DFT results

Task: estimate the r2SCAN meta-GGA result for Zr5Fe4Ag (space group P4/mmm).
Answer: fractional change in magnetic moment per fractional change in volume 2.62 and bulk modulus of elasticity 119 GPa

Q: What does r2SCAN meta-GGA give for orthorhombic La3Si3Zn (space group #44)?
A: The fractional change in magnetic moment per fractional change in volume is -0.15 and the bulk modulus of elasticity is 72.3 GPa.

Q: What does r2SCAN+U+rVV10 give for monoclinic CrO8S2 (space group #12)?
A: The fractional change in magnetic moment per fractional change in volume is 0.13 and the bulk modulus of elasticity is 17.9 GPa.

Q: What does r2SCAN meta-GGA give for orthorhombic B3MnNb (space group #63)?
A: The fractional change in magnetic moment per fractional change in volume is 1.74 and the bulk modulus of elasticity is 258 GPa.

Q: What does r2SCAN meta-GGA give for tetragonal Al5HfMnNi (space group #107)?
A: The fractional change in magnetic moment per fractional change in volume is 1.24 and the bulk modulus of elasticity is 119 GPa.

Task: estimate the r2SCAN meta-GGA result for Co3GaAl2 (space group P4/mmm).
Answer: fractional change in magnetic moment per fractional change in volume 4.46 and bulk modulus of elasticity 174 GPa

Q: What does r2SCAN meta-GGA give for hexagonal GdO19Ta7 (space group #188)?
A: The fractional change in magnetic moment per fractional change in volume is 0.03 and the bulk modulus of elasticity is 202 GPa.

Task: estimate the r2SCAN meta-GGA result for HfTiMn2 (space group P4/mmm).
Answer: fractional change in magnetic moment per fractional change in volume 1.29 and bulk modulus of elasticity 75.6 GPa

Q: What does r2SCAN meta-GGA give for hexagonal Gd2Ge3Zn6 (space group #189)?
A: The fractional change in magnetic moment per fractional change in volume is 0.04 and the bulk modulus of elasticity is 87.3 GPa.

Q: What does r2SCAN meta-GGA give for monoclinic Fe5Ni7 (space group #12)?
A: The fractional change in magnetic moment per fractional change in volume is 0.57 and the bulk modulus of elasticity is 192 GPa.

Q: What does r2SCAN meta-GGA give for orthorhombic CrWZr (space group #74)?
A: The fractional change in magnetic moment per fractional change in volume is 5.13 and the bulk modulus of elasticity is 152 GPa.

Task: estimate the r2SCAN meta-GGA result for orthorhombic B2HfV4 (space group #65).
Answer: fractional change in magnetic moment per fractional change in volume 15.6 and bulk modulus of elasticity 203 GPa

Task: estimate the r2SCAN meta-GGA result for tetragonal CrFeMn2N (space group #123).
Answer: fractional change in magnetic moment per fractional change in volume 0.72

Q: What does r2SCAN meta-GGA give for rhombohedral Fe8MnNb3 (space group #160)?
A: The fractional change in magnetic moment per fractional change in volume is 1.09 and the bulk modulus of elasticity is 169 GPa.

Q: What does r2SCAN meta-GGA give for cubic MnNbRuZn (space group #216)?
A: The fractional change in magnetic moment per fractional change in volume is 0.97 and the bulk modulus of elasticity is 169 GPa.

Task: estimate the r2SCAN meta-GGA result for monoclinic iron platinum (space group #8).
Answer: fractional change in magnetic moment per fractional change in volume 0.53 and bulk modulus of elasticity 187 GPa
As measured, FePt (L1_0 tetragonal, P4/mmm) has a bulk modulus of 231 GPa (300 K, high-pressure synchrotron powder XRD).